Calculated properties

crystal  symmetry  case  method  remark  result  experimental value
amorphous Ta$_{0.84}$Hf$_{0.16}$O$_{2.42}$  -  -  r2SCAN+rVV10  a learned potential made the glass  ρ 7.834 g cm⁻³; tensile modulus 106.773 GPa; average cation coordination number 5.785; average bond length 1.987 Å; ΔE$_f$ -3.121 eV atom⁻¹  -
Mg2Ga2AlVS6Se2  Cm  -  DFT (r2SCAN)  -  average nearest-neighbor distance around Al (CN = 4) 2.294 Å; average nearest-neighbor distance around V (CN = 4) 2.333 Å  -
ZnAgPO$_4$  P2$_1$/c  substitutional chlorine on the oxygen site (ClO), Wyck. 4e, frac. coords 0.07 0.12 0.19, defect's lowest-energy growth limit  r2SCAN with HSE06 band edges  -  defect formation energy at the valence band maximum (q = 0) 3.77 eV; defect formation energy at the valence band maximum (q = -1) 6.14 eV  -
Ag$_2$BeSiS$_4$  P1  -  hybrid DFT (HSE06)  -  cell volume per atom 19.3 Å³ per atom  -
SnNiSr  P4/nmm  -  DFT (r2SCAN)  -  Fermi-level density of states g(E$_F$) in the presence of SOC 0.84 per eV per atom  -
cubic perovskite MgKF$_3$  -  -  DFT (r2SCAN)  -  C11 149 GPa; C12 42.5 GPa; C44 50.3 GPa  C11 = 138.5 GPa (298 K, ultrasonic pulse superposition), C12 = 44.1 GPa (298 K, ultrasonic pulse superposition), C44 = 49.83 GPa
MnLi$_2$S$_3$  C2/m  -  DFT (r2SCAN)  -  E_above_hull 7 meV atom⁻¹; cohesive energy 3.69 eV atom⁻¹; mass density 2.88 g cm⁻³  -
Pb$_3$Ge$_2$Sn  P3m1  -  r2SCAN+SOC  doubtful: it relaxed to a cell whose proportions differ from the given one's by over 8%  D(E) averaged from about 0.4 eV below to about 0.4 eV above E$_F$ 0.215 states/eV per atom  -
Rh$_7$Zr$_4$Si$_6$  Im$\bar{3}$m  -  DFT (r2SCAN)  -  average net Bader charge per Zr atom 1.78 e; average net Bader charge per Rh atom -1.06 e; average net Bader charge per Si atom 0.05 e  -
ZrCaLi$_2$F$_8$  I$\bar{4}$  -  r2SCAN shifted to the HSE06 gap  -  refractive index in the long-wavelength limit 1.49; ion-clamped dielectric constant 2.23; refractive index at 589 nm 1.50; static electronic birefringence 0.010; birefringence at a wavelength of 589 nm 0.011; Abbe's number 92  -
SnSc$_4$SbN$_2$  P$\bar{6}$m2  -  DFT (r2SCAN)  -  free-carrier plasma energy without interband screening 4.24 eV; smallest eigenvalue of the unscreened plasma frequency tensor 2.11 eV; position of the lowest plasmon resonance 13.88 eV; plasmonic figure of merit −ε′/ε″ at 633 nm 0.23; α$_s$ (opaque sample) 42 %  -
Sr3Ga2GeSi  Imm2  -  DFT (r2SCAN)  -  average net Bader charge per Sr atom 1.33 e; average net Bader charge per Ga atom -0.55 e; average net Bader charge per Ge atom -1.47 e; average net Bader charge per Si atom -1.42 e  -
NpCd$_2$YO$_6$  R3  -  r2SCAN+U  -  neptunium 5f occupation number per atom 3.6; occupied Np 5f band centre relative to the VBM -1.61 eV; oxygen 2p occupation number per atom 4.9; occupied O 2p band centre relative to the VBM -2.83 eV  -
ThOS  P4/nmm  -  r2SCAN shifted to the HSE06 gap  -  real part of the refractive index at 589 nm with the electric field perpendicular to c 2.68; refractive index along the c axis at 589 nm 2.57  -
SnIn$_2$Cu$_2$  C2/c  -  DFT (r2SCAN)  -  partial DOS of Cu 3d states at E$_F$ per eV and Cu atom 0.074; partial DOS of In 5s states at E$_F$ per eV and In atom 0.074; partial DOS of In 5p states at E$_F$ per eV and In atom 0.29; partial DOS of Sn 5s states at E$_F$ per eV and Sn atom 0.082; partial DOS of Sn 5p states at E$_F$ per eV and Sn atom 0.42  -
YRuSi3  I4mm  spin-orbit: if heavy  r2SCAN with the coupling to phonons  -  r2SCAN electronic specific heat coefficient γ, including any spin-orbit correction 6.90 mJ/(mol K²)  -